## KFe2OF5 in P4/mmm
r²SCAN+U fit to orders results
magnon bandwidth from energy mapping: 82 meV
θ_CW (fit to energies of magnetic configurations): -867 K
spin-wave speed c from a spin model fitted to the energies of magnetic orderings: 25.3 km/s
Néel temperature in the mean-field approximation from a fit to the energies of magnetic configurations: 809 K

## tin(II) oxide (SnO) in Pmn21, atomically thin sheet, 4 layers
DFT-LDA results
remark: doubtful: this method may have relaxed the cell to another structure than the given one
electron band mass: 0.24 m_0

## Li2BaSrN2 in P-3m1
r²SCAN+rVV10 results
magnetization M: 0.00 μ_B/atom

## Rh5Ga4Ge in R-3m
DFT (r2SCAN) results
formation energy per atom: -0.62 eV/atom

## rock-salt TiN in Fm-3m, +1.2% uniaxial strain along [001]
GFN1-xTB (tight binding) results
strain energy: 1.280 meV atom⁻¹
uniaxial stress (tension positive): 3.012 GPa

## Ta3W2C5 in Immm
DFT (PBE) results
ρ: 14.78 g cm⁻³
mean nearest-neighbour (NN) spacing: 2.208 angstrom
cell length a: 3.127 angstrom
cell parameter along the b axis: 4.434 angstrom
unit cell dimension c: 15.73 angstrom
average distance between W and its 6 nearest neighbours: 2.217 angstrom

## KIn2C4 in P6/mmm
r²SCAN+rVV10 results
formation energy per atom: -0.08 eV/atom

## ZrCu2Cd(110) surface in Fm-3m
DFT (PBE) results
surface energy: 1.50 J m⁻²

## Te6O11Cl2 in Cmcm
r²SCAN+rVV10 results
formation energy per atom: -1.11 eV/atom

## URuGa in P-62m
DFT (r2SCAN) results
ρ: 12.36 g cm⁻³
energy relative to competing phases: -25 meV atom⁻¹
cohesive energy: 5.32 eV/atom
electronic density of states at the Fermi level N(E_F): 0.94 per eV per atom

## AgIn2PS2 in I-4m2
r²SCAN+rVV10, averaged at 300 K results
direction-averaged hole mass: 0.75 m_0

## BaCd2As2 in I4/mmm
HSEsol results
magnetization M: 0.00 μ_B/atom

## VRhPt in Cmmm
DFT (r2SCAN) results
ρ: 13.72 g cm⁻³
cohesive energy: 5.80 eV/atom
electronic density of states at the Fermi level N(E_F): 0.60 per eV per atom

## Sr2VO3Cl in P4/nmm
r²SCAN+U+rVV10 results
formation energy per atom: -2.91 eV/atom

## NiAs-type manganese monoselenide, double counting: following, kelvin: 600
PBEsol+DMFT at 600 K with no U on the anions results
magnetic-ion PDOS normalized to the total DOS at the poorer DMFT gap edge (0 when the gap is absent or determined by a wide band): 0.0 %

## PuPd2 in I4/mmm
DFT (PBEsol) results
maximum local magnetic moment: 4.65 μ_B
saturation magnetization: 0.00 T
magnitude of the spin polarization at the Fermi level: 0.0 %
lowest energy among non-FM spin configurations, referenced to FM: -15 meV per magnetic atom

## cadmium difluoride (CdF2) in P42/mnm
hybrid DFT (HSE06) results
computed smallest direct gap: 4.98 eV
ρ: 5.37 g cm⁻³
experiment: CdF2 (Fm-3m): smallest direct gap = 8.4 eV, density = 6.3 g/cm³ (298 K)

## Mo3TiN4 in Pm-3m, on the lattice of Hf3TiN4
DFT (r2SCAN) results
remark: doubtful
electronic density of states near the Fermi level (within about 0.2 eV): 0.871 states/eV per atom

## Rb2SiI6 in Fm-3m
HSE06 with spin-orbit coupling results
E_g,dir − E_g (HSE06+SOC): 0.00 eV
spin–orbit lowering of the HSE06 gap E_g: 0.12 eV

## KTlCl2 in P4/mmm
hybrid DFT (HSE06) results
computed smallest direct gap: 3.38 eV

## CsAl3O5 in C2/c
DD-r²SCANH with spin-orbit coupling results
computed E_gap: 8.07 eV

## Sn4TeS3Se4 in P3m1, sheet, 1 layer
CHGNet 0.3.0+D3(BJ) (machine-learned potential) results
cleavage energy: 0.41 J m⁻²

## Na3CaNiGe in P4/nmm
r²SCAN, from the optical spectrum results
Drude plasma energy ħω_p: 3.47 eV

## ZnBN in P-6m2
r²SCAN+rVV10 results
V/N: 11.8 Å³ per atom